r2SCAN+rVV10 with HSE06 band edges predicts that a Se-on-S antisite (SeS) in WSeS in P-6m2 (in the growth regime where the defect forms most readily) has a formation energy with Fermi level in mid gap of -0.05 eV. Stillinger-Weber (force field) gives Cd5SSe3Te in Imm2 a volume of 28 Å³/atom. r2SCAN predicts that the La-Mg-Pt-Au compound La3Mg3Pt2Au in P-62m has an interband ε2 (0.5 eV) of 85, an interband ε2 (0.75 eV) of 43, an interband ε2 (1 eV) of 35, an interband ε2 (1.25 eV) of 25, an interband ε2 (1.5 eV) of 23 and an interband ε2 (2 eV) of 17. HSE06 predicts that CoSnTeO6 in P-31c has an electronic permittivity of 3.86, a refractive index of 1.96, a birefringence of 0.150, a reflectance below the gap of 0.106 and an electronic polarisability of 12.2 Å³ per formula unit. rMS-RPBEl gives L12 NbRu3 in Pm-3m ((111) plane strained biaxially by -0.8%) a density of states within about 0.2 eV of the Fermi level of 1.035 states/eV per atom, a mean Fermi velocity of 5.089 10⁵ m/s, an energy relative to the unstrained cell of 3.864 meV/atom and a mean in-plane stress, positive in tension of -5.070 GPa. r2SCAN gives erbium iron carbide (Er2FeC4) in Ibam a mean Bader charge (Er) of 1.84 e, a mean Bader charge (Fe) of 0.62 e and a mean Bader charge (C) of -1.08 e. r2SCAN+rVV10 predicts that NiAl(110) on a PbTe(110) substrate has a shortest distance across of 2.66 Å. r2SCAN gives vanadium carbide (V2C) in I4/mcm a volume of 10 Å³/atom. In the lab, V2C (Pbcn) shows a volume of 10.99 Å³/atom (diffraction). r2SCAN+rVV10 shifted to the HSE06 gap gives β-Cu(H2PO2)2 a refractive index at 589 nm (along a) of 1.70, a refractive index at 589 nm (along b) of 1.72 and a refractive index at 589 nm (along c) of 1.71. r2SCAN predicts that Ti4GaC3 MAX phase (element: C) has a mean screening shift of C 1s of -1.27 eV. r2SCAN gives Y4PdSn8 in Pmm2 a unscreened plasma energy of free electrons of 3.84 eV, a least unscreened plasma energy over polarisations of 2.21 eV, a lowest plasmon of 13.61 eV, a plasmonic quality −ε1/ε2 at 633 nm of 0.06, a sunlight absorbed by an opaque piece of 40 % and a daylight through a 10 nm film of 23 %. PET-OMat-S (machine-learned potential) gives the Sc-Pd-Ni compound Sc4PdNi3 in R-3m a lowest optical phonon at the zone centre (negative if imaginary) of 68.55 cm⁻¹. HSE06 predicts that a Fe dopant on a Si site (FeSi) in amorphous lanthanum-silicon-oxygen (18.2 at.% La, 18.2 at.% Si and 63.6 at.% O) (average over sites) (remark: this method failed its lab check; a learned potential made the glass) has a transition level above valence band (-2/-3) of 5.27 eV and a transition level below conduction band (-2/-3) of 0.56 eV. r2SCAN+rVV10 gives Yb3SbIBr2 in P4/mmm a states at the Fermi level of 0.10 per eV per atom. r2SCAN predicts that rubidium ytterbium sulfide (RbYbS2) in P6_3/mmc has an elastic constant C13 of 25.61 GPa, an elastic constant C33 of 91.69 GPa, an elastic constant C44 of 28.20 GPa, a Poisson's ratio (Hill average) of 0.241, a longitudinal speed of sound in a polycrystal of 4.203 km/s and a transverse speed of sound in a polycrystal of 2.456 km/s. r2SCAN gives NbCuAuZn in P4mm a wavelength (dip in reflectance) of 440 nm and a reflectance (dip in reflectance) of 46 %.